[isotropic Eliashberg theory in r²SCAN] Nb2BC (space group Cmcm, orthorhombic), spin-orbit: if heavy: superconducting critical temperature T_c from the isotropic Eliashberg equations = 4.3 K
[isotropic Eliashberg theory in r²SCAN] BaAlGe (space group P63/mmc), spin-orbit: if heavy: superconducting critical temperature T_c from the isotropic Eliashberg equations = 7.8 K [observed: BaAlGe (P-6m2): superconducting temperature = 6.3 K (by magnetic susceptibility, on a pressed powder)]